First-principles data

LMBJ run on BeCd₃S₂Te₂ (Pmm2) (remark: doubtful) finished: harmonic mean of the directional hole effective masses = 0.418 m₀
r²SCAN with HSE06 band edges run on ZrB₁₂ deposited on Ge(110) (remark: this method failed its lab check) finished: electron injection barrier = 0.49 eV, hole injection barrier = 0.16 eV
GGA-PBEsol run on Mg2LaHgP3 (P63/mmc) (remark: doubtful: the smearing may have much effect on the result; without LO-TO splitting) finished: highest Γ-point phonon frequency = 364 1/cm
r²SCAN+rVV10 run on PuSbCl6 (R-3) finished: energy above the convex hull = 93 meV/atom, cohesive energy = 3.51 eV per atom, density ρ = 4.25 g/cm^3, energy of formation including the spin-orbit interaction = -1.694 eV per atom
r²SCAN run on IrCaK₃O₆ (R3̄c) finished: μ_Ir = 0.76 μB, μ_O = 0.12 μB
r²SCAN run on Cd₇Gd₃ (Cmmm) finished: bulk modulus K = 58 GPa
r²SCAN run on Zr3NiRh2 (Cmmm) finished: mean Bader effective charge QB of Zr = 1.50 e, mean Bader effective charge QB of Ni = -1.25 e, mean Bader effective charge QB of Rh = -1.63 e
LDA run on Al₂TeS (R3m), lattice parameters set to Ga₂TeS values finished: lowest ω_opt(Γ) (< 0 if imaginary) = 106.9 1/cm
r²SCAN+rVV10 run on C₁₅H₁₅Hf (P6₃/m) finished: ratio of bulk modulus to shear modulus = 1.62, longitudinal acoustic velocity = 3.46 km s⁻¹, vt = 2.01 km s⁻¹, average acoustic velocity = 2.24 km s⁻¹, ΘD = 324 K, minimum lattice thermal conductivity κ_min = 0.99 W/m-K
r²SCAN run on La3Y2Sc (Cmmm) finished: electric field gradient Vzz at Y = 1.77 ×10²¹ V/m², yttrium electric field gradient (EFG) asymmetry parameter = 0.20, electric field gradient Vzz at Sc = 0.92 ×10²¹ V/m², scandium electric field gradient (EFG) asymmetry parameter = 0.21, absolute value of eQV_zz/h at the scandium nucleus = 4.89 MHz, highest NQR transition frequency for Sc = 1.04 MHz
r²SCAN run on Al₃Co₂ (P3̄m1) finished: G = 89 GPa, E-modulus = 217 GPa
EAM (force field) run on Ti2PtPd (P4/mmm) finished: lowest ω_opt(Γ) (< 0 if imaginary) = 102.4 1/cm
r²SCAN run on Ru₂SrO₆ (Pnma) finished: bulk modulus K = 147 GPa
r²SCAN run on CaPt2Ge2 (P4/nmm) finished: density ρ = 10.18 g/cm^3, energy relative to competing phases = 15 meV/atom, cohesive energy = 5.07 eV per atom, DOS(EF) = 0.41 per eV per atom
r²SCAN run on Pd₂EuLa (Amm2) finished: mean Bader basin volume V_Bader of La = 23.8 Å^3, mean Bader basin volume V_Bader of Eu = 21.0 Å^3, mean Bader basin volume V_Bader of Pd = 28.1 Å^3
r²SCAN + spin-orbit coupling run on Zn₂Na₂O₃ (P2₁/c) finished: intrinsic thermopower along the most conductive direction at 900 K = -588 uV/K, zero-doping Seebeck coefficient at 900 K in the second most conductive principal direction = -646 uV/K, zero-doping Seebeck coefficient at 900 K in the third most conductive principal direction = -771 uV/K
rVV10 run on GaAsSe4 (P-42c) (remark: without LO-TO splitting) finished: highest Γ-point phonon frequency = 284 1/cm
r²SCAN+U run on calcite-type VBO3 (R-3c) finished: vibrational Helmholtz free energy at 50 K = 104 meV/atom, vibrational Helmholtz free energy at 100 K = 103 meV/atom, vibrational Helmholtz free energy at 200 K = 99 meV/atom, vibrational Helmholtz free energy at 298 K = 90 meV/atom, vibrational Helmholtz free energy at 600 K = 31 meV/atom, vibrational Helmholtz free energy at 1000 K = -96 meV/atom
r²SCAN run on La3Sn4 (Cmcm) finished: calculated band gap Eg = 0.00 eV
r²SCAN run on AlMnCrTi (F4̄3m) (remark: metallic, and in good metals electrons carry most of the heat) finished: ratio of bulk modulus to shear modulus = 1.47, longitudinal acoustic velocity = 6.98 km s⁻¹, vt = 4.17 km s⁻¹, average acoustic velocity = 4.61 km s⁻¹, ΘD = 572 K, minimum lattice thermal conductivity κ_min = 1.5 W/m-K
revPBE+D3 run on perovskite KMgF3 (Pm-3m) (remark: the highest of several) finished: LO phonon frequency at Γ = 532 1/cm
BEEF-vdW run on Al₄Ir₅W (P4/mmm) finished: N(E) within ~0.2 eV of EF = 0.265 states/eV per atom
r²SCAN+rVV10 run on CdMg₂SeS₂ (Cmc2₁) finished: BTE-calculated LTC along the a axis at room temperature using r2SCAN = 5.55 W/m-K, component of the lattice thermal conductivity tensor along b at room temperature (DFT-r2SCAN, BTE) = 6.27 W/m-K, c-axis lattice thermal conductivity at room temperature from the Boltzmann transport equation with r2SCAN = 7.46 W/m-K, Λ at κ_cum/κL = 0.5 (r2SCAN phonon BTE, 300 K) = 137.5 nm, κL (avg., isotopically pure, 300 K, r2SCAN-BTE) = 6.58 W/m-K, four-phonon contribution to the total scattering rate of heat-carrying phonons at room temperature (BTE, r2SCAN) = 13.6 %
r²SCAN run on Al₂TaSc (P4/mmm) finished: Fermi-level density of states = 0.37 per eV per atom
PET-OMat-S (machine-learned potential) run on Ga₂Ti₆P (P6̄2m) finished: elastic tensor component C44 = 85.56 GPa, VRH Poisson's ratio = 0.275, vL (polycrystal) = 6.446 km s⁻¹, vt (polycrystal) = 3.589 km s⁻¹, elastic Debye temperature θD = 471.6 K
r²SCAN run on Cs₂H₂P₂O₇ (C2/c) finished: energy above the convex hull = 0.0 meV/atom, cohesive energy = 4.67 eV per atom, density ρ = 3.54 g/cm^3
r²SCAN run on Rb₂I₃BrF₂ (Amm2), Amm2-ordered, unlike-pair fraction 0% (remark: doubtful) finished: harmonic mean of the directional hole effective masses = 1.030 m₀
r²SCAN+rVV10 with HSE06 band edges run on 2H-MoS2 (P63/mmc), S on Mo's site (remark: The perfect crystal gains by a distortion that a defect or a carrier set off in another calculation, so it is probably unstable at 0 K, and these numbers are for the undistorted form) finished: number of unpaired electrons (q = 0) = 0.00, number of unpaired electrons (q = -1) = 1
r²SCAN+U run on MoCeBa₂O₆ (I4/m) finished: electric field gradient Vzz at Ba = -2.96 ×10²¹ V/m², barium electric field gradient (EFG) asymmetry parameter = 0.00, absolute value of eQV_zz/h at the barium nucleus = 16.9 MHz, highest NQR transition frequency for Ba = 8.46 MHz, electric field gradient Vzz at Mo = -9.48 ×10²¹ V/m², molybdenum electric field gradient (EFG) asymmetry parameter = 0.00
r²SCAN run on Pd5Al (P-62m) finished: mean imaginary dielectric constant ε₂ due to interband transitions at wavelengths of 800 to 2500 nm = 47
r²SCAN run on TiNbSb (Pnma) finished: Re εr at 633 nm wavelength = 0.63, ε2 at 633 nm = 23
HSE06+D3 run on C10H8N6 (P21/c) finished: length of lattice vector a = 7.122 Å, length of lattice vector b = 5.152 Å, c-axis length = 13.27 Å, density ρ = 1.471 g/cm^3, avg. NN distance rNN = 1.158 Å, interaxial angle β in the conventional cell = 100.2 deg; vs experiment: a = 7.104, b = 5.259, c = 13.421 Å (single crystal, 288 K, single-crystal X-ray diffraction, on the paper's own axes)